{"formula": "Ag₂MgSiS₄", "sg": "I4̄2m, #121", "case": "P = 4 GPa", "xc": "DFT-HSE06", "volume [Å³ per atom]": 21}
{"formula": "silicon phosphide", "sg": "P3̄m1, #164", "case": "(0001) in-plane biaxial strain of +1%", "measured": "unstrained SiP (Cmc21): volume = 20.64 Å³/atom (293 K, diffraction)", "xc": "rev-vdW-DF2", "volume [Å³ per atom]": 21}
{"formula": "Ir₈La₃Sr", "sg": "R3m, #160", "xc": "DFT-r2SCAN", "states at the Fermi level [per eV per atom]": 0.82}
{"formula": "CuC₂H₄SI", "sg": "P1̄, #2", "case": "(001) facet, slab: large", "xc": "the study of adsorption in HSE06 (starting from r2SCAN+rVV10's structures)", "adsorption energy of CO by HSE06 [eV]": -0.02}